Formula & Symmetry & Case & Functional & Remark & Result & lab value \\
\hline
Cd6Te3S2Se & Cm & - & GLLB-SC & - & orientationally averaged effective hole mass (harmonic average) 0.287 m0 & - \\
Rb3Ba5Au10Sn2 & R-3m & - & GGA-PBE & - & mass density 7.17 g/cm^3; signed distance to the hull of all other phases (positive above) 18 meV per atom; atomization energy per atom 3.04 eV per atom; DOS(EF) 0.56 per eV per atom & - \\
MgGa2S4 & P-3m1, trigonal & - & r2SCAN+rVV10 & - & mass density 3.36 g/cm^3; atomization energy per atom 3.96 eV per atom & - \\
Ag3SbCl6 & C2/m, monoclinic & - & r²SCAN & - & heat of formation -0.8 eV per atom & - \\
InGa2As3(110) & Cmc21, orthorhombic & 4.0 Å thick film & GGA-PBE & - & surface ionization potential 5.4 eV & - \\
LiTlTeCl6 & P312, trigonal & - & HSE & - & calculated bandgap 3.1 eV & - \\
NaMg6Zn6 & P6/mmm, hexagonal & - & r²SCAN & - & mass density 3.88 g/cm^3; signed distance to the hull of all other phases (positive above) 45 meV per atom; atomization energy per atom 1.62 eV per atom; DOS(EF) 0.33 per eV per atom & - \\
Sm3BiO7 & Amm2, orthorhombic & - & r²SCAN & - & mass density 8.02 g/cm^3; signed distance to the hull of all other phases (positive above) 29 meV per atom & - \\
GdYO3 & P3m1, trigonal & - & RPBE & - & maximum local spin moment 6.947 μ_B & - \\
SrBiMn2O6 & P21/m, monoclinic & - & r2SCAN+U & - & largest local moment 3.15 μ_B; spontaneous magnetization 0.71 T; Fermi-level spin polarization magnitude 100 %; min(E_non-FM) − EFM 26 meV per magnetic atom & - \\
hcp Ag & P63/mmc & +3% uniaxial strain along [1-100], other dimensions held & revPBE & doubtful & strain-induced change in total energy 6.784 meV per atom & - \\
rocksalt LaS & Fm-3m, cubic & - & PET-OMAD-S (machine-learned potential) & - & atomic volume 25 Å^3/atom & volume 24.24 Å³/atom (diffraction) \\
MgAgGe & P4/nmm, tetragonal & - & r²SCAN & - & phonon-limited resistivity at 300 K along the most conductive direction (r2SCAN) 11.94 μΩ·cm; maximum-to-minimum directional resistivity ratio from the r²SCAN functional 1.49; phonon contribution to the resistivity at 77 K (Ziman formula, r2SCAN meta-GGA) 2.35 μΩ·cm; temperature coefficient of the phonon-limited resistivity at 300 K in r2SCAN 0.355 % per K; τ_Drude (300 K, r2SCAN) 12.2 fs; unscreened plasma frequency ωp from the r²SCAN functional 5.46 eV & - \\
TcF7 & Aea2, orthorhombic & - & r2SCAN+rVV10 & - & calculated bandgap 1.9 eV & - \\
WMoIrPt & Pmm2 & - & GGA-PBEsol & - & mass density 18.75 g/cm^3; mean nearest-neighbour distance 2.722 Å; a 2.738 Å; unit-cell edge length b 4.434 Å; lattice parameter c 4.865 Å; mean distance d_avg of the 12 nearest atoms from the Pt site 2.755 Å & - \\
LuZnBiO & P4/nmm, tetragonal & - & HSE & - & heat of formation -1.6 eV per atom & - \\
BaCN2 & R-3m, rhombohedral & - & r2SCAN+rVV10 & - & mass density 3.65 g/cm^3; signed distance to the hull of all other phases (positive above) 41 meV per atom; atomization energy per atom 5.83 eV per atom & BaCN2 (orthorhombic, Pn21a or Pnma): density 3.11 g/cm³ (single crystal, X-ray density, X-ray diffraction) \\
LiAg2FeF6 & Fm-3m, cubic & - & r2SCAN+U & - & mass density 5.52 g/cm^3 & - \\
AlB2-type NbB2 & - & -0.5% uniaxial strain parallel to [0001] & r²SCAN & - & density of states within about 0.2 eV of the Fermi energy 0.324 states/eV per atom; mean magnitude of the group velocity on the Fermi surface 8.548 10⁵ m/s; Drude plasma energy ħω_p averaged over directions 8.632 eV; ħω_p,ab 8.518 eV; intraband plasma frequency ωp (E ∥ c) 8.854 eV; product of resistivity and electron mean free path, averaged over directions 6.058 10⁻¹⁶ Ω m² & - \\
cubic double perovskite Ba2BiSbO6 & - & +1% uniaxial strain parallel to [111] & GGA-PBE & doubtful & conduction-band effective mass 0.30 m0 & - \\
LuAu2Zn & Fm-3m, cubic & - & r²SCAN & - & heat of formation -0.6 eV per atom & - \\
CdFe2S4 & I-4, tetragonal & - & r²SCAN & - & mass density 3.70 g/cm^3; signed distance to the hull of all other phases (positive above) 31 meV per atom; atomization energy per atom 3.76 eV per atom & - \\
BiIn2 & Fm-3m, cubic & - & GGA-PBEsol & doubtful: the cell is unstable against strain in DFT & stiffness matrix element C11 20.20 GPa; stiffness matrix element C12 42.95 GPa; stiffness matrix element C44 -20.45 GPa & - \\
RbW2OF5 & F222, orthorhombic & - & r2SCAN+rVV10 & - & mass density 7.22 g/cm^3; atomization energy per atom 5.03 eV per atom & - \\
fluorite CdF2 & - & +0.75% (001) biaxial strain & GGA-PBE & - & strain-induced change in total energy 0.571 meV per atom; mean in-plane stress (negative in compression) 1.299 GPa & - \\
MgCdZn2O4 & Amm2 & (010) surface, 4.0 Å film & HSEsol & - & calculated bandgap 0.0 eV & - \\
Ni3In2Se2 & R-3m, rhombohedral & - & linear response in PBEsol & - & λep 0.31 & - \\
Bi2Sn5Te6Se2 & P-3m1 & - & r2SCAN+rVV10 & - & mass density 6.83 g/cm^3; signed distance to the hull of all other phases (positive above) 33 meV per atom; atomization energy per atom 3.16 eV per atom & - \\
ZB GaAs & - & -4.5% (001) biaxial strain & GGA-PBEsol & - & isotropic shear modulus μ (Hill approximation) 42.67 GPa; E_VRH 110.1 GPa; strain-induced change in total energy 37.45 meV per atom; mean in-plane stress (negative in compression) -5.952 GPa; polycrystalline Poisson's ratio ν (Hill average) 0.290 & unstrained GaAs (F-43m): shear modulus 46.6 GPa, Young's modulus 119 GPa (single crystal), Poisson's ratio 0.24 \\
ScCuGa & Imm2, orthorhombic & - & r²SCAN & - & atomic volume 16 Å^3/atom & - \\
ErScWO6 & P312, trigonal & - & r²SCAN & - & heat of formation -3.1 eV per atom & - \\
K2Ag3I5 & P3m1, trigonal & - & r2SCAN+rVV10 & - & magnetic moment 0.0 Bohr magnetons per atom & - \\